Crystal & Space group & Case & lab value & Functional & Remark & Calculated band gap [eV] \\
\hline
GaHfMn$_{4}$ & F-43m, cubic & - & - & r2SCAN meta-GGA & - & 0.00 \\
CdHgSeTe & P-4m2, tetragonal & - & - & HSE06 hybrid DFT & - & 0.54 \\
SmZnAsO & R-3m & start: r²SCAN & SmZnAsO (P4/nmm): band gap = 1.9 eV (optical) & GW (G₀W₀@r2SCAN) & 4f levels left out & 1.81 \\
Hf4Ge3C & Pm-3m & - & - & MGGAC & - & 0.00 \\
Ca$_{2}$Ge & Pnma, orthorhombic & on the r2SCAN structure & - & mTASK & - & 1.32 \\
C$_{32}$H$_{22}$O$_{2}$ & P-1, triclinic & - & - & HSE06 hybrid DFT & - & 1.94 \\
Co4Ag & R-3m & on the lattice of Co4Cu & - & HSE06 hybrid DFT & - & 0.00 \\
BaSnGeO5 & C2/c & - & - & HSE06 hybrid DFT & - & 4.06 \\
V0.25Nb1.75O5 & C2/c & random alloy & - & HSE06 hybrid DFT & - & 3.60 \\
CrNdSe$_{3}$ & Pnma, orthorhombic & - & - & HSE06 hybrid DFT & 4f levels left out & 0.63 \\
C13H15N3O2 & P-1 & - & - & HSE06 hybrid DFT & - & 3.35 \\
Cu$_{2}$GeSTe$_{3}$Zn & Cm, monoclinic & +3.6% uniaxial strain along [010], other dimensions held & - & sX-LDA & - & 0.32 \\
AmO$_{6}$Ra$_{2}$Re & Fm-3m, cubic & - & - & HSE06 hybrid DFT & - & 0.49 \\
AgCaLaTe$_{3}$ & P2$_{1}$/m, monoclinic & - & - & HSE06 hybrid DFT & - & 1.20 \\
AsB$_{4}$P$_{2}$Sb & P3m1, trigonal & - & - & HLE17 & - & 0.84 \\
CaGa$_{2}$MoO$_{6}$ & C2/c, monoclinic & - & - & HSE06 hybrid DFT & - & 1.93 \\
L12 Pd$_{3}$Ti & - & - & - & HSE06 hybrid DFT & - & 0.00 \\
NbNi$_{2}$Sn & Fm-3m, cubic & - & band gap = 0 eV (a metal, no gap) & rSCAN & - & 0.00 \\
kesterite Ag2ZnGeS4 & I-4 & - & Ag2ZnGeS4 (tetragonal, I-42m): band gap = 2.5 eV & an optimally tuned hybrid with spin-orbit coupling & - & 2.50 \\
As$_{4}$CsIO$_{6}$ & P6/mmm, hexagonal & - & - & HSE06 hybrid DFT & - & 3.60 \\
FNRa$_{2}$ & R-3m, rhombohedral & - & - & HSE06 hybrid DFT & - & 1.70 \\
As$_{7}$In$_{24}$PdSe$_{24}$ & P1, triclinic & - & - & HSE06 hybrid DFT & - & 0.40 \\
CdTe$_{3}$Zn$_{2}$ & Cc, monoclinic & - & - & r2SCAN+rVV10 & - & 1.56 \\
CH$_{3}$Cl$_{3}$Te & P2$_{1}$/c, monoclinic & - & - & HSE06 hybrid DFT & - & 3.98 \\
AgAsRu & P4/nmm, tetragonal & - & - & HSE06 hybrid DFT & - & 0.00 \\
Fe$_{2}$PSiY & I4mm, tetragonal & - & - & r2SCAN meta-GGA & - & 0.00 \\
Cd$_{3}$STe$_{2}$ & C2, monoclinic & on the lattice of Hg3STe2 & - & HSE06 hybrid DFT & doubtful: this method may have relaxed the cell to another structure than the given one & 0.93 \\
BiMnNO & P4/nmm, tetragonal & at 12 GPa & - & HSE06 hybrid DFT & - & 0.00 \\
Au$_{3}$Bi$_{3}$Sn & R-3, rhombohedral & (0001) surface, 11.3 Å film & - & HSE06 hybrid DFT & - & 0.00 \\
Nb3SeI3Br3Cl & P3m1 & - & - & HSE06 hybrid DFT & - & 1.49 \\
CoSc$_{4}$Zn$_{3}$ & P4/mmm, tetragonal & - & - & r2SCAN meta-GGA & - & 0.00 \\
AuCuF6 & R-3 & +4.5% shear strain between [0001] and [11-20] & - & HSE06 hybrid DFT & doubtful & 0.49 \\